First-principles data

We ran r2SCAN+U on Al4VO7 (Cmcm) and found that its per-atom electron population of the occupied Al(3p) states is 0.7, its Al 3p-band center vs. VBM (occupied states) is -6.52 eV, its per-atom electron population of the occupied V(3d) states is 3.4, its V 3d-band center vs. VBM (occupied states) is -0.78 eV, its per-atom electron population of the occupied O(2p) states is 5.2 and its O 2p-band center vs. VBM (occupied states) is -5.51 eV.
We ran r2SCAN+rVV10 with HSE06 band edges on a rhombohedral RbIO$_3$(11-20)/tetragonal CuGaS$_2$(110) heterostructure, fit 2 and found that its valence band offset E$_v$(film) − E$_v$(substrate) is -1.89 eV and its conduction band offset E$_c$(film) − E$_c$(substrate) is -0.484 eV.
When Ni$_2$SnGe (#57) is calculated with r2SCAN, the plasma frequency is 5.63 eV, the root-mean-square Fermi velocity is 6.21 ×10⁵ m/s, the ρ$_{0λ}$ product is 11.0 ×10⁻¹⁶ Ω m², the lowest free-carrier plasma energy is 4.92 eV, the max. plasma freq. is 6.66 eV and the ρλ product along the best axis is 8.46 ×10⁻¹⁶ Ω m².
We ran DD-RSH-CAM on a H interstitial in Mg$_3$ZnO$_4$ (#65) and found that its ε(+1/−1) − E$_v$ is 5.79 eV and its E$_c$ − ε(+1/−1) is 1.36 eV.
We ran r2SCAN+rVV10 on glassy Y$_2$O$_3$-HfO$_2$-ZrO$_2$ (molar ratio 22.7:40.5:36.8) (remark: a learned potential made the glass) and found that its mass per unit volume is 6.66 g/cc.
When Nb$_3$B$_2$As (#194) is calculated with r2SCAN, the interband imaginary permittivity ε″ at 3 eV is 18 and the interband imaginary permittivity ε″ at 5 eV is 14.
When Hf4Pd15Al (P4/mmm) is calculated with r2SCAN, the CIELAB lightness L* is 82, the a* value is -2, the color parameter b* is -2 and the C* value in CIELAB color space is 3.
When Pm-3n Cr3Si(110) on P63/mcm Ti5Si3(10-10) is calculated with r2SCAN+rVV10, the ideal work of separation is 5.24 J/m², the shortest interatomic distance across the interface is 2.29 Å and the work function difference (film minus the substrate) is 0.51 eV.
When NaPdH$_2$ (#123) is calculated with r2SCAN, the V/N is 10.8 Å³ per atom.
When Y$_2$PdGe (#38) is calculated with MACE-MPA-0 (machine-learned potential), the ΔE$_f$ is -0.91 eV atom⁻¹.
When Mg2Sc2MnS6 (C2/m) is calculated with MACE-MPA-0 (machine-learned potential), the shear modulus (VRH average) is 37.87 GPa, the Young's modulus (Voigt–Reuss–Hill average) is 93.66 GPa, the Poisson's ratio (Voigt–Reuss–Hill average) is 0.237, the longitudinal sound speed in the polycrystalline material is 6.050 km/s, the aggregate shear-wave velocity V$_S$ is 3.553 km/s and the elastic Debye temperature θ$_D$ is 436.3 K.
We ran HSE06+D3 on boron antimonide (#216) and found that its calculated direct gap E$_g$^dir is 3.75 eV, its calculated band gap with SOC is 1.08 eV, its theoretical density is 6.39 g/cc and its energy above the lowest-energy combination of other phases is 282 meV atom⁻¹.
When LaIr$_4$Ga$_6$ (#187) is calculated with r2SCAN, the per-atom electron population of the occupied La(5d) states is 2.1, the normalized first moment of the occupied La 5d projected density of states about E$_F$ is -2.84 eV, the per-atom electron population of the occupied La(4f) states is 0.2, the normalized first moment of the occupied La 4f projected density of states about E$_F$ is -1.70 eV, the per-atom electron population of the occupied Ir(5d) states is 8.1 and the normalized first moment of the occupied Ir 5d projected density of states about E$_F$ is -2.73 eV.
We ran r2SCAN and HSE06 on BaAgZnF$_6$ (#5) and found that its C44 is 26.1 GPa, its C55 is 26.8 GPa, its C66 is 3.3 GPa, its C15 is 8.0 GPa, its C25 is -11.1 GPa and its C35 is 1.1 GPa.
We ran r2SCAN on Sc5Ga2Sb2 (Cmce) and found that its principal component of the electric field gradient at the gallium site is 4.82 ×10²¹ V/m², its η of the EFG at Ga is 0.03, its Ga quadrupolar coupling magnitude is 19.9 MHz, its highest ν$_{NQR}$(Ga) is 9.97 MHz, its principal component of the electric field gradient at the antimony site is 1.77 ×10²¹ V/m² and its η of the EFG at Sb is 0.94.
We ran r2SCAN and r2SCAN+rVV10 on HgCd$_2$S$_3$ (#9) and found that its total (electronic + ionic) dielectric constant is 12.1.
When SrHf$_2$S$_4$ (#63) is calculated with r2SCAN, the ħω_p (intraband, unscreened) is 2.09 eV, the smallest principal Drude plasma energy ħω_p is 1.17 eV, the lowest plasmon frequency is 18.65 eV, the solar absorptance of an opaque sample is 65 %, the visible light transmittance of a 10 nm film is 59 % and the hyperbolic bandwidth is 0.71 eV.
We ran r2SCAN on Sc$_3$AsSe$_2$ (#71) and found that its single-axis rms displacement u$_{rms}$ (Sc, 298 K) is 0.090 Å, its single-axis rms displacement u$_{rms}$ (As, 298 K) is 0.076 Å and its single-axis rms displacement u$_{rms}$ (Se, 298 K) is 0.079 Å.
We ran HSE06+SOC on yttrium pentaphosphide (#11) and found that its thermoelectric power of the undoped crystal at 600 K with density-of-states scattering is -382 uV/K and its thermoelectric power of the undoped crystal at 900 K with density-of-states scattering is -339 uV/K.
We ran r2SCAN on Y$_4$Co$_3$Zn (#25) (remark: metallic, and in good metals electrons carry most of the heat) and found that its bulk/shear modulus ratio is 2.37, its longitudinal wave speed c$_L$ is 4.14 km/s, its transverse sound velocity is 2.15 km/s, its average sound velocity is 2.41 km/s, its characteristic Debye temperature Θ is 257 K and its amorphous limit of the lattice thermal conductivity is 0.60 W/(m·K).
When a (11-20) slab of Ba$_2$Pt$_6$GaAs (#166) (thickness t = 10.0 Å) is calculated with HSE06, the calculated bandgap is 0.00 eV.
We ran r2SCAN on Sr$_2$Mg$_{17}$ (#194) and found that its hyperbolic bandwidth is 0.00 eV and its avg. Im ε$_{inter}$ for λ from 800 to 2500 nm is 52.
When LaPO4 (P21/c) is measured, the formation enthalpy is -1994 kJ/mol (powder, 298 K, oxide melt solution calorimetry). We ran r2SCAN on lanthanum phosphate (#180) and found that its ΔE$_f$ is -3.26 eV atom⁻¹.
We ran r2SCAN on perovskite calcium stannate (absolute temperature 300 K) and found that its median mean free path of heat-carrying phonons is 36 nm, its median speed of heat-carrying phonons is 3.6 km/s and its median heat-carrier lifetime is 8.8 ps.